First-principles data

When Sb2O3 (Pccn) is measured, the optical gap is 3.32 eV (taking the transition as direct, at an unstated temperature, by diffuse reflectance, on a powder). With DD-r²SCANH with spin-orbit coupling, we obtain for β-Sb2O3 a calculated energy band gap of 3.89 eV.

With DFT-r2SCAN, we obtain for U2C2As (C2/m) a calculated energy band gap of 0.00 eV.

Calculations on barberiite (NH4BF4) with DFT-HSE06 yield a calculated energy band gap of 10.15 eV.

Calculations on Ti2ZrWN2 (Amm2) with DFT-PBEsol yield a calculated energy band gap of 0.00 eV.

With DFT-r2SCAN, we obtain for ZrLaSbO6 (P6322) a calculated energy band gap of 4.22 eV.

Calculations on RbKPdTe2 (Imm2) with DFT-HSE06 yield a calculated energy band gap of 1.21 eV.

Calculations on Fe2Au3Ni3 (Pmmm) (on the lattice of Fe2Pt3Ni3) with DFT-PBEsol yield a calculated energy band gap of 0.00 eV.

Calculations on CrAl2Zn3O8 (C2/m) with r²SCAN+U yield a calculated energy band gap of 0.48 eV.

In experiments on ZnO (P63mc), the band gap is 3.3 eV (adamantine, 300 K). With GW (G0W0 from PBE), we obtain for wurtzite ZnO (P63mc) a calculated energy band gap of 2.04 eV.

With DFT-r2SCAN, we obtain for HfGeO4 (I41/a) a calculated energy band gap of 4.92 eV.

With DD-r²SCANH with spin-orbit coupling, we obtain for MgCs4Br6 (P4/mnc) a calculated energy band gap of 6.89 eV.

With DD-r²SCANH with spin-orbit coupling, we obtain for AsPO4 (P21) a calculated energy band gap of 7.22 eV.

With DFT-HSE06, we obtain for InOBr (Pmmn) a calculated energy band gap of 3.32 eV.

With DFT-HSE06, we obtain for β-Cu4BaS3 a calculated energy band gap of 1.62 eV.

With LAK, we obtain for AlBPSb (P3m1) a calculated energy band gap of 1.18 eV.

Calculations on half-Heusler CaLiP with DFT-HSE06 yield a calculated energy band gap of 2.58 eV.

Experiment gives CuI (sphalerite, F-43m) a band gap of 2.95 eV (298 K, direct). With DFT-HSE06, we obtain for rock-salt CuI a calculated energy band gap of 0.87 eV.

With r²SCAN+rVV10, we obtain for YSbBr6 (P312) a calculated energy band gap of 3.24 eV.

Experiment gives ZrBaS3 (Pnma) a band gap of 1.94 eV (powder). Calculations on tetragonal ZrBaS3 with DFT-HSE06 yield a calculated energy band gap of 1.84 eV.

When unstrained NaCl (Fm-3m) is measured, the band gap is 8.7 eV (single crystal, direct). With DFT-r2SCAN, we obtain for rock-salt NaCl (Fm-3m) (+0.75% biaxial strain in the (001) plane) a calculated energy band gap of 5.95 eV.

Calculations on CoCuF3 (R-3c) with r²SCAN+U yield a calculated energy band gap of 0.72 eV.

Calculations on beta2-ThNa2F6 with DFT-HSE06 yield a calculated energy band gap of 9.12 eV.

Calculations on AuBaAs (Cmcm) with DFT-HSE06 yield a calculated energy band gap of 0.28 eV.

Calculations on GeOSe (Cmc21) with DFT-HSE06 yield a calculated energy band gap of 3.05 eV.

With PBE+D3(BJ), we obtain for AlB3N4 (Imm2) a calculated energy band gap of 2.26 eV.

Experimentally, unstrained BN (hexagonal, P63/mmc) has a band gap of 5.9 eV (direct). With DFT-HSE06, we obtain for BN (Fmm2) (-0.5% biaxial strain in the (010) plane) a calculated energy band gap of 4.70 eV.

When SrTiN2 (P4/nmm) is measured, the band gap is 1.63 eV (polycrystal, optical absorption edge). With DFT-r2SCAN, we obtain for SrTiN2 (R-3m) a calculated energy band gap of 0.10 eV.

Calculations on Au3N (Pm-3m) with DFT-HSE06 yield a calculated energy band gap of 1.24 eV.

Calculations on MgBe4CdAs4 (P-3m1) with DFT-HSE06 yield a calculated energy band gap of 0.22 eV.

In experiments on Ag2CO3 (P21/m), the band gap is 2.5 eV (monoclinic). Calculations on monoclinic Ag2CO3 with DFT-r2SCAN yield a calculated energy band gap of 0.81 eV.

Calculations on GaBAs2 (R3m) (-2.25% biaxial strain in the (0001) plane) with PBE0 yield a calculated energy band gap of 1.40 eV.

With DFT-HSE06, we obtain for Li2BaPbF6 (Fm-3m) a calculated energy band gap of 6.58 eV.